* K2Ni(SeO3)2 (No. 166): DFT-r2SCAN net spin moment 0.0 μB per atom
* Zn4TeSeS2 (Pm), 2 + 2 superlattice: SevenNet-l3i5 (machine-learned potential) G_VRH 20.54 GPa, E_VRH 55.05 GPa, ν_VRH 0.340, polycrystalline longitudinal sound velocity 4.236 km/s, isotropic aggregate V_S 2.086 km/s, Debye temperature derived from elastic moduli 243.8 K
* Rb4BiBr3 (No. 142): r2SCAN+rVV10 ρ 3.99 g/cm^3, E_hull (compound itself excluded from the hull) 28 meV atom⁻¹, cohesion energy 2.87 eV/atom
* Ba3GaS4Br (No. 140): r2SCAN+rVV10 calculated bandgap 3.2 eV
* MgO (magnesia), -0.8% biaxial strain in the (001) plane: DFT-PBE static dielectric constant 10 [experiment: unstrained MgO (halite, Fm-3m): static permittivity 9.7]
* YPd2Cd (No. 225): DFT-r2SCAN B_0 108 GPa
* NiTe (nickel(II) telluride) (No. 129): r2SCAN+rVV10 net spin moment 0.0 μB per atom
* Ca2MnO2(OH)3 (No. 2): r2SCAN+U+rVV10 net spin moment 0.0 μB per atom
* tetragonal lanthanum vanadate (No. 141): DFT-r2SCAN mean atomic volume 15 Å^3/atom [experiment: LaVO4 (P21/c): volume 13.91 Å³/atom (diffraction)]
* SnCuO2 (No. 99), sheet, 3 layers: DFT (LDA) cleavage energy 0.5 J/m^2
* rock-salt barium monoxide (No. 225): DFT (LDA) mean atomic volume 20 Å^3/atom
* Na7Fe6O13 (No. 148): r2SCAN+U ΔH_f -1.7 eV/atom
* Ti2NbCN2 (No. 156): DFT-r2SCAN room-temperature resistivity 32 uOhm cm
* Mg3ZnO4 (Pm-3m), -1% biaxial strain in the (001) plane: PBEsol on HSE06 bands with spin–orbit coupling one-third of the trace of the electron mobility tensor at 300 K 296.5 cm² V⁻¹ s⁻¹, mean mobility of electrons parallel to the strained plane at T = 300 K 301.6 cm² V⁻¹ s⁻¹, 300 K electron mobility, perpendicular to the plane of strain 286.2 cm² V⁻¹ s⁻¹
* B2NP (No. 115): DFT-r2SCAN mean atomic volume 9 Å^3/atom
* ScTiRh2 (No. 139): DFT-r2SCAN ΔH_f -0.9 eV/atom
* LiCdPS4 (No. 82): DFT-r2SCAN static dielectric constant 8
* BaRuRhB2 (No. 119): DFT-r2SCAN ρ 6.76 g/cm^3, E_hull (compound itself excluded from the hull) -8 meV atom⁻¹, cohesion energy 5.71 eV/atom, density of states at the Fermi level 0.57 per eV per atom
* BiSbSeTe2 (No. 160), sheet, 1 layer: PET-OMAD-S+D3(BJ) (machine-learned potential) cleavage energy 0.7 J/m^2
* Cs2CeCl6 (cesium hexachlorocerate(IV)) (No. 164): r2SCAN+rVV10 ρ 3.60 g/cm^3, E_hull (compound itself excluded from the hull) -90 meV atom⁻¹, cohesion energy 3.96 eV/atom
* CaMg2 (Fd-3m): r2SCAN, for the best-conducting or the mean polarisation energy ħω_pl of the lowest plasma resonance (highest-conductivity or mean polarisation) 10.06 eV
* Sm2Mg3Tl (No. 166): DFT-r2SCAN ρ 6.18 g/cm^3, E_hull (compound itself excluded from the hull) 53 meV atom⁻¹, density of states at the Fermi level 0.75 per eV per atom
* NaHg2 (No. 227), on the lattice of NaAg2: WC calculated bandgap 0.0 eV [experiment: unstrained NaHg2 (hexagonal, P6/mmm): band gap 0 eV (a metal, no gap)]
* dolomite-type MgCd(CO3)2 (R-3): DFT-r2SCAN ρ 4.14 g/cm^3, E_hull (compound itself excluded from the hull) -6 meV atom⁻¹, cohesion energy 5.37 eV/atom